* LuCoGaGe (Cmcm): r2SCAN V/N 17.0 Å³/atom
* fluorite-type PtAl2 (Fm-3m): optB86b-vdW V/N 17.3 Å³/atom; vs measured: volume = 17.20 Å³/atom (diffraction)